Simulation summary

Within HSE06 + SOC, monoclinic Pb6S5 [#12] is found to have an undoped Seebeck coefficient along the best-conducting direction at 300 K of 30 μV K⁻¹, an undoped Seebeck coefficient along the best-conducting direction at 600 K of 73 μV K⁻¹, an undoped Seebeck coefficient along the best-conducting direction at 900 K of 93 μV K⁻¹, an intrinsic S at T = 300 K along the principal axis with the second-largest σ of -30 μV K⁻¹, an intrinsic S at T = 600 K along the principal axis with the second-largest σ of -64 μV K⁻¹ and an intrinsic S at T = 900 K along the principal axis with the second-largest σ of -76 μV K⁻¹.

Within r²SCAN, HfRhPt2 [P4/mmm] is found to have a (Vxx − Vyy)/Vzz at the Hf site of 0.00, an electric field gradient Vzz at Rh of -3.49 ×10²¹ V/m² and a (Vxx − Vyy)/Vzz at the Rh site of 0.00.

BaCuAs [P63/mmc] was studied in HSE06, where its computed Eg (direct) equals 0.73 eV, its computed band-gap energy (incl. SOC) equals 0.11 eV and its computed smallest direct gap including spin–orbit coupling (SOC) equals 0.68 eV.

Within r2SCANh, tetragonal AlAs2IRb2Zn [#119] is found to have a computed bandgap of 1.36 eV.

monoclinic AsRb2Tl [#11] was studied in r2SCAN+rVV10, where its electron effective mass for density of states calculations equals 0.75 m0, its 300 K effective density of conduction-band states NC equals 1.6e+19 cm⁻³, its gap to the next-higher conduction band equals 0.32 eV, its hole eff. mass equals 1.6 m0, its density-of-states mass md* for holes equals 3.8 m0 and its valence-band effective DOS at 300 K equals 1.9e+20 cm⁻³.

monoclinic Cl2I4Tl2V [#12] was studied in HSE06, where its computed Eg (direct) equals 1.30 eV and its computed band-gap energy (incl. SOC) equals 1.21 eV.

Within r2SCAN+U, inverse spinel Al2NiO4 [#74] is found to have a ρ_calc of 4.43 g/cc and an E_compound − E_competing phases of 61 meV/atom. Experimentally, Al2NiO4 (spinel, Fd-3m) has a density of 4.52 g/cm³ (X-ray density).

Within HSE06, hexagonal La2O3 (+0.75% uniaxial strain along [1-100]) is found to have a computed bandgap of 5.25 eV. When unstrained La2O3 (P-3m1) is measured, the band gap is 5.4 eV (single crystal, optical absorption edge).

Within PET-MAD-S 1.6 (machine-learned potential), tetragonal BaCd6Zn [#123] (-1% biaxial strain in the (110) plane) is found to have an E(ε) − E(0) of 0.852 meV/atom and a mean in-plane stress σ∥ (positive = tensile) of -0.549 GPa.

a Ca3Ti2O7 (100) [Cmc2_1]/SrTiO3 (100) [Pm-3m] stack was studied in r2SCAN+rVV10 with HSE06 band edges, where its valence band step from SrTiO3 to Ca3Ti2O7 equals -0.454 eV and its conduction band step from SrTiO3 to Ca3Ti2O7 equals 0.243 eV.

orthorhombic Ca3Ni2Zn9 [#71] was studied in r²SCAN, where its interband contribution to ε2 at 0.5 eV equals 121, its interband contribution to ε2 at 0.75 eV equals 59, its interband contribution to ε2 at 1 eV equals 40, its interband contribution to ε2 at 1.25 eV equals 25, its interband contribution to ε2 at 1.5 eV equals 19 and its interband contribution to ε2 at 2 eV equals 16.

Within r2SCAN with HSE06 band edges, a H interstitial defect (H_i) in monoclinic Ca2O8Zr3 [#12] is found to have an E(+/-) - E_VBM of 4.28 eV and an E_CBM - E(+/-) of 1.12 eV.